According to mBJ, antifluorite Na2O has a theoretical energy gap of 5.12 eV.
At the PET-OMat-S+D3(BJ) (machine-learned potential) level, a sheet of WMoTe4 (space group Cm) (3 layers) shows a cleavage energy Ecl of 0.59 J m-2.
At the r2SCAN level, Gd2CO (space group R-3m) shows an E_form of -1.80 eV per atom.
According to r2SCAN, La3Cr2N6 (space group I4/mmm, #139) (spin-restricted) has a crystal density of 6.82 g/cm3, an E_coh of 5.47 eV per atom and a total DOS at the Fermi energy of 0.618 per eV per atom.
According to r2SCAN, KAuTe2 (space group P4/mbm, #127) has an electronic contribution to the dielectric constant from r2SCAN of 9.52.
According to HSE06 with charge correction, the Li–O pair in the 10 nm Al4Ga14In18N36 layer has an Et − Ev of 0.7924 eV.
At the PBE level, HfSiC2 (space group P3m1, #156) (+3% strain along [1-100], no Poisson relaxation) shows a me* of 0.37 m₀.
At the HSE06 level, Rb4ZnSbCl3 (space group P63/mmc, #194) shows a total magnetic moment per atom of 0.00 μ_B/atom.
According to PBE, D022 TiAl3 (space group I4/mmm) (+1.6% uniaxial strain along [001]) has a V/N of 16.1 Å3/atom.
At the r²SCAN+rVV10 level, K2TeO3 (space group R3, #146) shows a crystal density of 3.48 g/cm3 and an E_coh of 3.73 eV per atom.
According to LDA, RuNiAl2 (space group Fm-3m, #225) has an average DOS within approximately ±0.2 eV of the Fermi level of 0.389 states/eV per atom and an avg. Fermi velocity vF of 4.633 10⁵ m/s.
Measurements on AuCd (Pmma) find a volume of 18.27 Å³/atom (diffraction). At the r2SCAN level, B19 AuCd (space group Pmma, #51) shows a V/N of 18.9 Å3/atom.